First-principles data

Q: What does r2SCAN give for Cd4SeO3 in P-43m?
A: The volume per atom is 19.0 A^3/atom.

Task: estimate the r2SCAN result for Ta2Se in C2/m.
Answer: volume per atom 20.6 A^3/atom
When Ta2Se (P4/nmm) is measured, the volume is 18.67 Å³/atom (diffraction).

Task: estimate the r2SCAN result for MgLa2CN in Cmme ((2,2) superlattice).
Answer: volume per atom 20.4 A^3/atom

Q: What does r²SCAN+U give for CaYCr2O8 in F222?
A: The volume per atom is 13.3 A^3/atom.

Task: estimate the r2SCAN result for RhPt12Sb3 in P4/mmm.
Answer: volume per atom 16.3 A^3/atom

Q: What does r2SCAN give for Al3B3P4As2 in P3m1?
A: The volume per atom is 16.7 A^3/atom.

Task: estimate the EAM (force field) result for Fe2Co3Pd4 in C2/m.
Answer: volume per atom 13.0 A^3/atom

Q: What does r²SCAN+rVV10 give for CaLaAuSe3 in P21/m?
A: The volume per atom is 26.2 A^3/atom.

Q: What does rev-vdW-DF2 give for AlB4N2P3 in R3m?
A: The volume per atom is 10.6 A^3/atom.

Q: What does r2SCAN give for GdTbZn2As2O2 in P4mm?
A: The volume per atom is 17.4 A^3/atom.

Q: What does r²SCAN+rVV10 give for LiIrSn2 in P-3m1?
A: The volume per atom is 20.8 A^3/atom.

Task: estimate the PBEsol result for Ni2Au in Fd-3m.
Answer: volume per atom 12.4 A^3/atom